Simulation summary

We ran DFT (PBEsol) on Ag₃SiF₇ (space group Cm) (remark: without LO-TO splitting) and found that its highest phonon wavenumber at q = 0 (without LO–TO splitting) is 696 cm⁻¹. We ran r2SCAN meta-GGA on AgRuO3 (space group R-3) and found that its calculated direct band gap deformation potential ∂Eg,dir/∂ln V is 2.18 eV, its log-log slope of magnetic moment versus volume is 0.37 and its bulk modulus is 102 GPa. When cristobalite-like GeSe₂ (space group I4̄2d) is calculated with r²SCAN+rVV10, the CBM effective mass is 0.65 m_0. When electrons in NdZnAsO (space group P4/nmm) is calculated with HSE06 hybrid DFT, the Seebeck coefficient (1e+18 cm⁻³ doping, 900 K) is -595 uV/K, the Seebeck coefficient (1e+19 cm⁻³ doping, 900 K) is -400 uV/K, the Seebeck coefficient (1e+20 cm⁻³ doping, 900 K) is -226 uV/K and the Seebeck coefficient (1e+21 cm⁻³ doping, 900 K) is -99 uV/K. We ran r²SCAN+rVV10 on NaS₂ (space group I4̄2d) and found that its ΔEf is -0.72 eV atom⁻¹. Experimentally, NaS2 (I-42d) has a formation enthalpy of -210 kJ/mol (powder, 298.15 K, experimental value quoted from the National Bureau of Standards tables). We ran r²SCAN+rVV10 on Cs₅S₂F (space group C2/c) and found that its ΔEf is -1.68 eV atom⁻¹. We ran GAM on NiFe₃Si₄ (space group R3) (P = 5 GPa) and found that its density of states N(E) averaged over approximately EF ± 0.2 eV is 0.533 states/eV per atom, its spin polarization ratio near the Fermi energy is -67.09 % and its largest atomic spin magnetic moment is 0.802 μ_B. We ran r²SCAN+rVV10 on SnBi₂AgTlSe₅ (space group R3m) and found that its shear modulus of elasticity is 18 GPa and its Young's modulus E is 49 GPa. We ran r2SCAN meta-GGA on Ca₃B₂N₄ (space group Pnnm) and found that its specific heat cv at 298 K is 0.815 J g⁻¹ K⁻¹. When a N-for-S substitution (N_S) in Ga₂ZnS₄ (space group P4̄2m) is calculated with HSE06 hybrid DFT, the (0/-1) defect level above the top of the valence band is 1.34 eV and the (0/-1) defect level below the bottom of the conduction band is 1.84 eV. When R-3m Sb2Te3(0001) on Pbcm PbO(100) is calculated with r²SCAN+rVV10, the work of interfacial separation is 0.33 J/m^2, the minimum distance across the interface d_min is 3.85 angstrom and the interfacial dipole is 0.25 eV. We ran DFT-LDA on WPtRu (space group P4/nmm) and found that its ΔEf is -0.08 eV atom⁻¹. When Pt₃RhMg₄ (space group P4/mmm) is calculated with r2SCAN meta-GGA, the unscreened plasma frequency is 5.05 eV, the Fermi velocity vF (rms) is 6.92 ×10⁵ m/s, the product of electrical resistivity ρ and carrier mean free path λ is 15.5 ×10⁻¹⁶ Ω m², the min. plasma freq. is 4.86 eV, the largest principal plasma frequency is 5.14 eV and the ρλ along the most favorable axis is 13.4 ×10⁻¹⁶ Ω m². When Pu₃TeBr₇ (space group P3m1) is calculated with r²SCAN+rVV10, the Pu atomic magnetic moment μ(Pu) is 4.82 μ_B and the Te atomic magnetic moment μ(Te) is -0.12 μ_B. When PuAcCs₂O₆ (space group Fm3̄m) is calculated with r2SCAN meta-GGA, the convex hull distance ΔE_hull is 0.0 meV/atom, the cohesive energy of the solid is 5.18 eV atom⁻¹, the crystal density is 7.44 g/cm³ and the DFT+SOC formation energy is -2.727 eV atom⁻¹. We ran r2SCAN meta-GGA on Zr₂HfSe₄ (space group C2/m) and found that its density of states at the Fermi level with spin-orbit coupling is 0.38 per eV per atom. When Cu₂Y₂O₅ (space group Pnma) (absolute temperature 600 K) is calculated with r2SCAN meta-GGA, the size of cubic forces relative to harmonic forces in per cent for classical thermal motion is 26, the percentage contribution of four-phonon processes to the scattering of heat-carrying phonons is 8 and the percentage contribution of tunneling to thermal conductivity is 17. When RhGdAsO (space group P4/nmm) is calculated with r2SCAN meta-GGA, the V/N is 16.6 Å³ per atom. We ran r2SCAN meta-GGA on a substitutionally disordered alloy of CaSnₓZr₁₋ₓO₃ (x = 0.875) (space group Pnma) and found that its ΔE_mix is -1.6 meV/atom, its regular solution parameter Ω is -0.071 eV per shared site, its crystal density is 5.43 g/cm³ and its (V − V_Vegard)/V_Vegard is 0.0 %. When CaAgScSe3 (space group Cmcm) is calculated with r²SCAN shifted to the HSE06 gap, the calculated absorption onset relative to the band gap is 0.22 eV, the direct-transition absorption onset at α = 10 × 10⁴ cm⁻¹ is 2.75 eV, the direct absorption coefficient at 589 nm is 2.5 per μm and the ideal solar cell efficiency for a 0.5 μm thick absorber with direct absorption only is 19.8 %. We ran r2SCAN meta-GGA on half-Heusler IrMnSb and found that its interband part of Im ε(ω) at a photon energy of 0.5 eV is 21, its interband part of Im ε(ω) at a photon energy of 0.75 eV is 22, its interband part of Im ε(ω) at a photon energy of 1 eV is 14, its interband part of Im ε(ω) at a photon energy of 1.25 eV is 6.8, its interband part of Im ε(ω) at a photon energy of 1.5 eV is 5.5 and its interband part of Im ε(ω) at a photon energy of 2 eV is 13. We ran r²SCAN+U on MnLi₃O₄ (space group Pmn2₁) and found that its root-mean-square displacement of Li along one axis at 298 K is 0.112 angstrom, its root-mean-square displacement of Mn along one axis at 298 K is 0.078 angstrom and its root-mean-square displacement of O along one axis at 298 K is 0.095 angstrom. We ran MACE-MPA-0 (machine-learned potential) on RuMo3C2N2 (space group P-3m1) and found that its V/N is 10.0 Å³ per atom. We ran r²SCAN and HSE06 on double perovskite TiZnGd₂O₆ and found that its clamped-ion dielectric permittivity ε(∞) is 4.61, its ionic part of the relative permittivity is 26.7, its n is 2.15, its double refraction is 0.042, its sub-bandgap reflectance is 0.133 and its clamped-ion polarisability is 15.2 Å³ per formula unit.